1. orthorhombic GaY3S6 (Cmc2_1), n-type carriers: HSE06 with spin–orbit coupling peak relaxation-time-normalized power factor at 300 K 15 ×10¹⁰ W/(m K² s), peak relaxation-time-normalized power factor at 600 K 32 ×10¹⁰ W/(m K² s), peak relaxation-time-normalized power factor at 900 K 40 ×10¹⁰ W/(m K² s)
2. tetragonal AlFe5Zr4 (P4/mmm): r²SCAN interband imaginary permittivity ε″ at 0.5 eV 53, interband imaginary permittivity ε″ at 0.75 eV 50, interband imaginary permittivity ε″ at 1 eV 44, interband imaginary permittivity ε″ at 1.25 eV 37, interband imaginary permittivity ε″ at 1.5 eV 30, interband imaginary permittivity ε″ at 2 eV 24
3. hexagonal InAuTi4C2 (P-6m2): BEEF-vdW (remark: doubtful: the average over energy may be far from the value at the Fermi level itself, and can even change the other way) density of states within about 0.2 eV of the Fermi energy 0.717 states/eV per atom
4. triclinic LaNiO4 (P-1): r2SCAN+U one-dimensional r.m.s. amplitude of vibration of lanthanum atoms at 0 K 0.034 angstrom, one-dimensional r.m.s. amplitude of vibration of nickel atoms at 0 K 0.039 angstrom, one-dimensional r.m.s. amplitude of vibration of oxygen atoms at 0 K 0.059 angstrom
5. tetragonal Ti3CoBa8Si8O32 (P4): r2SCAN+U μ_Co 2.98 μ_B
6. MgCu2 (P63/mmc), Cu and Mg on each other's sites, charge: 0: r²SCAN defect formation energy E_form of a closely spaced antisite pair 1.05 eV
7. (2 0 -1) monoclinic InBiS2 surface (P2_1/m): r²SCAN electron work function 5.13 eV
8. rhombohedral VTa12 (R-3m): r²SCAN DOS(E_F) (with SOC) 0.75 per eV per atom, cohesive energy including spin-orbit coupling 7.22 eV per atom
9. (11-20) hexagonal AlAuTi surface (P-6m2), thickness t = 10.9 Å: LDA density of states within about 0.2 eV of the Fermi energy 1.123 states/eV per atom
10. hexagonal CoTi3Zr3As2 (P-62m): r²SCAN plasma frequency ω_p 2.77 eV, rms Fermi velocity ⟨v_F²⟩^(1/2) 2.25 ×10⁵ m/s, product of electrical resistivity ρ and carrier mean free path λ 15.4 ×10⁻¹⁶ Ω m², lowest Drude plasma frequency 1.84 eV, plasma frequency along the direction where it is highest 4.03 eV, ρ_0λ along the best axis 7.42 ×10⁻¹⁶ Ω m²
11. InGaP2 covered by a-TiO1.71N0.19: dielectric-dependent PBE0 (remark: a learned potential made the glass; this method failed its lab check) calculated gate dielectric bandgap 3.910 eV
12. zinc-blende AlAs (F-43m), +0.75% biaxial strain in the (001) plane: GLLB-SC calculated min. direct gap 3.173 eV [experimental value: unstrained AlAs (zincblende, F-43m): smallest direct gap = 3.02 eV (300 K, earlier measurement quoted from literature)]
13. monoclinic NpYRb2S4 (P2/m): r2SCAN+rVV10 shifted to the HSE06 gap refractive index at 589 nm approximately along c* 2.21, refractive index at 589 nm for light polarized at 9° to a 2.48, refractive index n_b at 589 nm 2.77
14. melt-quenched amorphous La18.18O63.64Si18.18, Hf substitutional on La: HSE (remark: this method missed its lab check; a learned potential made the glass; only 2 of 6 sites gave a value) standard deviation of the vertical 0 → -1 trap level above the valence band edge, taken over sites 0.31 eV
15. cubic ZnTe (F-43m), P substitutional on Te paired with a Zn monovacancy: r²SCAN (remark: P_Te–v_Zn can rearrange into a lower defect) pair binding energy for (P_Te–V_Zn) (q = -1) formed from P_Te (q = -1) + V_Zn (q = 0) (positive means attraction) -0.17 eV, pair binding energy for (P_Te–V_Zn) (q = -2) formed from P_Te (q = -1) + V_Zn (q = -1) (positive means attraction) -0.33 eV, pair binding energy for (P_Te–V_Zn) (q = -3) formed from P_Te (q = -1) + V_Zn (q = -2) (positive means attraction) -1.36 eV
16. K2PbCr2O8 (R-3m), (01-12) surface, ending in O over K: r²SCAN surface formation energy 0.32 J/m2
17. (1 0 -1) monoclinic IrRhNdLaO6 surface (P2_1): r²SCAN surface formation energy 1.62 J/m2
18. Zr3Pd4Bi4 (I-42m): HSE06 with spin–orbit coupling intrinsic S_aa(300 K) -284 μV K⁻¹, intrinsic S_aa(600 K) -129 μV K⁻¹, intrinsic S_aa(900 K) -89 μV K⁻¹, intrinsic Seebeck coefficient along the c axis at 300 K -618 μV K⁻¹, intrinsic Seebeck coefficient along the c axis at 600 K -300 μV K⁻¹, intrinsic Seebeck coefficient along the c axis at 900 K -255 μV K⁻¹
19. cubic Dy2O3 (110)/trigonal Pr2O2S (0001): r2SCAN+rVV10 with HSE06 band edges (remark: 4f levels left out) valence band offset of Dy2O3 with respect to Pr2O2S -1.15 eV, conduction band offset of Dy2O3 with respect to Pr2O2S 0.470 eV
20. Na4MgGe2Se6 (C2): r²SCAN rigidity modulus 19.9 GPa, Young's modulus 48.8 GPa, transverse contraction ratio 0.23, theoretical density 3.87 g cm⁻³, bulk modulus (K) 29.9 GPa, universal anisotropy 0.14
21. tetragonal PbAg2BeS4 (I-4): r²SCAN frequency of the lowest Γ-point optical mode (negative values denote imaginary frequencies) 33.82 cm-1, κ_L perpendicular to c at 300 K 1.090 W/m·K
22. orthorhombic MnGd2N3 (Immm): r²SCAN ΔH_f -1.39 eV per atom
23. Lu2Pd2PBiO2 (P4mm): r²SCAN frequency of the lowest Γ-point optical mode (negative values denote imaginary frequencies) 34.34 cm-1
24. AgCuAl3 (I4mm), neutral Cu vacancy, 45-atom cell, from the pure elements: MACE-MPA-0 (machine-learned potential) defect formation energy 0.52 eV